First-principles data

## NBrCl (space group P-1)
DD-RSH-CAM results
calculated E$_g$: 4.4 eV

## ZnGa4P4S (space group R3m), +1% biaxial strain in the (11-20) plane
DFT (PBEsol) results
lowest optical phonon frequency at Γ (imaginary shown as negative): 54.72 cm⁻¹
mean electronic dielectric constant ε$_∞$: 9.796
zero-frequency electronic refractive index (directional average): 3.130

## hexagonal CuS
DFT (r2SCAN) results
average Cu Bader charge: 0.56 e
average S Bader charge: -0.56 e

## Ti$_2$RhZn (space group Fm-3m, no. 225)
DFT (PBEsol) results
cell volume per atom: 15 Å3/atom

## C16H11ClOSe (space group P-1)
r²SCAN+rVV10 results
stiffness coefficient c$_{45}$: 1.2 GPa
stiffness coefficient c$_{46}$: -1.6 GPa
stiffness coefficient c$_{56}$: 2.1 GPa

## K2PtH4 (space group P42/mnm), electrons
HSE06 with spin–orbit coupling results
300 K Seebeck coefficient when doped to 1e+18 carriers per cubic centimeter: -624 uV/K
300 K Seebeck coefficient when doped to 1e+19 carriers per cubic centimeter: -426 uV/K
300 K Seebeck coefficient when doped to 1e+20 carriers per cubic centimeter: -238 uV/K
300 K Seebeck coefficient when doped to 1e+21 carriers per cubic centimeter: -79 uV/K

## PdAu$_2$Sn$_6$ (100) (space group C2/m, no. 12), film thickness 20.2 Å
hybrid DFT (HSE06) results
WF: 4.4 eV

## Mg$_2$GeO$_4$ (space group Imma, no. 74)
r²SCAN+D3(BJ) results
remark: without LO-TO splitting
highest optical phonon frequency at Γ: 809 cm⁻¹
experimental value: Mg2GeO4 (Fd-3m): highest zone-centre phonon = 777 cm⁻¹ (powder, Raman)

## K$_3$B$_3$O$_4$(OH)$_4$·2H$_2$O (space group Cmc2$_1$, no. 36)
DFT (r2SCAN) results
band center of the strongest IR absorption: 2901 cm⁻¹
maximum IR mode intensity: 3355 km/mol
sum of infrared (IR) band intensities: 21610 km/mol
ω$_{LO}$,max: 3509 cm⁻¹

## NZP-type NaZr$_2$(AsO$_4$)$_3$, at a temperature of 300 K
DFT (r2SCAN) results
intragrain lattice thermal conductivity along a for a grain size of 100 nm: 1.5 W/m-K
phonon thermal conductivity in the b direction inside one 100 nm grain: 1.5 W/m-K

## UFeGa (space group P-62m), +1.6% uniaxial strain along [0001]
DFT (PBEsol) results
cell volume per atom: 16 Å3/atom

## AuPt$_3$ (space group Pmmm, no. 47)
hybrid DFT (HSE06) results
calculated E$_g$: 0.0 eV

## Bi$_2$HgNpO$_8$ (space group Cmmm, no. 65)
DFT (r2SCAN) results
PDOS(E$_F$) of bismuth 6s orbitals per eV per atom of Bi: 0.16
PDOS(E$_F$) of bismuth 6p orbitals per eV per atom of Bi: 0.012
PDOS(E$_F$) of mercury 5d orbitals per eV per atom of Hg: 0.022
PDOS(E$_F$) of neptunium 6d orbitals per eV per atom of Np: 0.018
PDOS(E$_F$) of neptunium 5f orbitals per eV per atom of Np: 0.29
PDOS(E$_F$) of oxygen 2p orbitals per eV per atom of O: 0.12

## ScHfAl6 (space group P4/mmm)
DFT (r2SCAN) results
volume-normalised absorption cross-section of a small spherical particle in water over 400–700 nm: 11 μm²/μm³
volume-normalised absorption cross-section of a small spherical particle in water over 700–1350 nm: 7.0 μm²/μm³

## BaAg$_3$Ga (space group I4mm, no. 107)
OFR2 results
calculated E$_g$: 0.0 eV

## AgC$_4$N$_3$ (space group Ima2, no. 46)
r²SCAN+D3(BJ) results
lowest optical phonon frequency at Γ (imaginary shown as negative): 39.86 cm⁻¹

## Rb$_2$KBi (space group P6$_3$/mmc, no. 194)
r²SCAN+rVV10 results
Bi 6p electron count per atom (filled states): 4.7
barycentre of the filled part of the Bi 6p band referenced to the valence band edge E$_v$: -0.34 eV

## Cu$_4$SnP$_{10}$ (space group R3m, no. 160), free holes
HSE06 with spin–orbit coupling results
300 K Seebeck coefficient when doped to 1e+18 carriers per cubic centimeter: 430 uV/K
300 K Seebeck coefficient when doped to 1e+19 carriers per cubic centimeter: 258 uV/K
300 K Seebeck coefficient when doped to 1e+20 carriers per cubic centimeter: 182 uV/K
300 K Seebeck coefficient when doped to 1e+21 carriers per cubic centimeter: 86 uV/K

## Nb$_2$Zn$_3$Al (01-12) (space group R-3m, no. 166), top layer a half-occupied layer of Zn, then Nb
DFT (r2SCAN) results
WF: 4.2 eV

## MgPd$_2$Sn (space group P4/mmm, no. 123)
DFT (r2SCAN) results
ε′(633 nm): -9.2
imaginary part of the dielectric function at 633 nm: 6.9

## CaMg$_6$NiO$_8$ (space group P4/mmm, no. 123)
r²SCAN+U results
modulus of rigidity (G): 117 GPa
elastic modulus: 282 GPa
Poisson's ratio σ: 0.20
mass density: 3.88 g/cc
bulk modulus: 159 GPa
universal anisotropic index: 0.04

## SnP (space group Cmcm, no. 63)
DFT (r2SCAN) results
total magnetic moment per atom: 0.0 μ_B/atom

## MgRu$_2$Al$_3$ (space group P4/mmm, no. 123)
DFT (r2SCAN) results
reflectivity (450 nm): 45 %
reflectivity (550 nm): 48 %
reflectivity (633 nm): 47 %
reflectivity (650 nm): 47 %

## Rb$_2$UO$_4$ (space group I4/mmm, no. 139)
hybrid DFT (HSE06) results
ΔH$_f$: -2.8 eV atom⁻¹
experimental value: formation enthalpy = -452 kcal/mol (298 K, solution-reaction calorimetry)